DFT results

[r2SCAN meta-GGA] MnAl12 (space group Im-3), (001)-oriented surface, 7.4 Å thick film: work function Φ = 4.03 eV
[DFT (PBEsol)] TiNiSi (space group F-43m), at 5 GPa (remark: without LO-TO splitting): highest optical phonon frequency at Γ = 361 cm-1
[DFT (PBEsol)] In2GaN3 (space group P-3m1): V/N = 11.5 Å³ per atom
[r²SCAN linear response, Monte Carlo] Mn2BiSb (space group P-3m1), transition: Curie: linear-response Curie temperature T_C = 678 K
[r²SCAN+rVV10] CaFeO2 (space group P-4m2): V/N = 12.2 Å³ per atom; vs measured: CaFeO2 (P4/mmm): volume = 12.69 Å³/atom (diffraction)
[PBE+D3(BJ)] ordered GaSe0.25S0.75 (space group Cm): calculated VBM–CBM gap = 1.23 eV
[r²SCAN, of the electrons alone, at long wavelengths] RbBe2F5 (space group P321): double refraction = 0.010, refraction index = 1.362; vs measured: RbBe2F5 (phase not stated): refractive index = 1.332 (mean index)
[r2SCAN meta-GGA] Ni2FeSe2 (space group C2): maximum local moment m_max = 3.04 Bohr magnetons, magnetization = 0.00 T, abs((N_↑ − N_↓)/(N_↑ + N_↓)) at E_F = 0.0 %, energy of the lowest non-ferromagnetic order relative to the ferromagnetic state = -188.6 meV per magnetic atom
[diffusion Monte Carlo on cohesion (with LDA's fixed nodes)] Te2Br (space group Pmmn): DMC atomization energy per atom = 2.12 eV per atom
[DFT (PBEsol)] Pt2In3 (space group P-3m1): mass density = 12.31 g/cc, mean NN distance = 2.726 Å, unit-cell parameter a = 4.541 Å, unit cell dimension c = 5.546 Å, mean radius of the first coordination shell around the indium site = 2.959 Å; vs measured: a = 4.53, c = 5.51 Å (D5_13)
[HSE06 hybrid DFT] Th3Pt3Sb4 (space group I-43d): calculated min. direct gap = 1.43 eV
[vdW-DF3-opt2] Zr4AsSBr4 (space group P-3m1): net magnetic moment μ = 0.00 μ_B/atom